{"formula": "PdRh3Te6", "sg": "R3", "xc": "DFT-r2SCAN", "ε_1 at 633 nm": 5.4, "Im(ε) at 633 nm": 20}
{"formula": "BaKBO3", "sg": "C2/m, #12", "xc": "DFT-r2SCAN", "mean K-site bond distance (CN = 6) [Å]": 2.648}
{"formula": "beta-FeBiO3", "sg": "Pnma, #62", "experiment": "FeBiO3 (perovskite, R3c): Néel temperature 660 K (ceramic, minimum of longitudinal elastic constant at 10 MHz, ultrasonic pulse echo); FeBiO3 (R3c): highest magnon energy 72.5 meV (at 5 K, by inelastic neutron scattering, on co-aligned single crystals)", "xc": "DFT-r2SCAN", "Néel transition temperature [K]": 578, "MFA critical temperature T_c [K]": 794, "paramagnetic Curie–Weiss temperature [K]": -766, "magnon band width [meV]": 91, "highest magnon speed [km/s]": 31}
{"formula": "Ir (111) on B2O3 (01−11) (trigonal boria type)", "xc": "r2SCAN+rVV10", "remark": "this method failed a lab check: a work of adhesion's change between two substrates", "work of interfacial separation per unit area [J/m^2]": 0.37, "adhesion work (no more than twice the surface energy of the metal) [J/m^2]": 0.37, "equilibrium wetting angle θ_eq [deg]": 151}
{"formula": "ZnCr2TiO6", "sg": "R3", "xc": "r2SCAN+U", "2p orbital population per O atom (occupied states)": 5.0, "occupied O 2p band centre relative to the VBM [eV]": -3.58}
{"formula": "InSrNaCl6", "sg": "P-31c, #163", "xc": "r2SCAN+rVV10", "V/N [Å³/atom]": 27.2}
{"formula": "AuCs2HCl6", "sg": "I4/mmm, #139", "xc": "r2SCAN+rVV10", "magnitude of the H quadrupole coupling constant [MHz]": 0.031, "highest nuclear quadrupole resonance frequency of hydrogen [MHz]": 0.023}
{"formula": "ordered Hf0.5Zr0.5O2", "sg": "Pc, #7", "case": "complex formed by a substitutional Al impurity at the Zr site and a substitutional Ta impurity at the Hf site, ordered mixed crystal", "xc": "DFT-HSE06", "remark": "the host may rearrange around Al_Zr–Ta_Hf(+2)", "total spin moment for q = +2 [Bohr magnetons]": 2}
{"formula": "PbAg2O2", "sg": "C2/c, #15", "xc": "DFT-r2SCAN", "1D u_rms(Ag) at 0 K [Å]": 0.047, "1D u_rms(Pb) at 0 K [Å]": 0.037, "1D u_rms(O) at 0 K [Å]": 0.060}
{"formula": "ordered W0.75Mo0.25Se2", "sg": "P-6m2, #187", "xc": "r2SCAN+rVV10", "mean linear expansion coefficient α at 1000 K [×10⁻⁶ K⁻¹]": 8.1, "mean linear expansion coefficient α at 1300 K [×10⁻⁶ K⁻¹]": 8.1}
{"formula": "defect chalcopyrite In2ZnTe4", "experiment": "thermal conductivity 2.1 W/(m K) (300 K)", "xc": "r2SCAN+rVV10", "κ_lat along the a axis at room temperature from the phonon Boltzmann equation in r2SCAN [W/m·K]": 3.60, "lattice contribution to the thermal conductivity along b at room temperature (Boltzmann transport, r2SCAN meta-GGA) [W/m·K]": 3.60, "lattice thermal conductivity along the c axis at room temperature (BTE, r2SCAN) [W/m·K]": 3.37, "phonon mean free path at 50% cumulative lattice thermal conductivity at room temperature (BTE, r2SCAN) [nm]": 67.5, "direction-averaged phonon thermal conductivity of the isotopically pure crystal at room temperature from the Boltzmann transport equation with r2SCAN [W/m·K]": 3.58, "relative weight of four-phonon processes in the scattering of heat-conducting phonons at room temperature (r2SCAN Boltzmann transport) [%]": 9.9}
{"formula": "Ta10Ge7", "sg": "P-31m", "xc": "DFT-r2SCAN", "stiffness coefficient c11 [GPa]": 360, "stiffness coefficient c12 [GPa]": 138, "stiffness coefficient c13 [GPa]": 123, "stiffness coefficient c33 [GPa]": 354, "stiffness coefficient c44 [GPa]": 81.2, "stiffness coefficient c15 [GPa]": 12.5}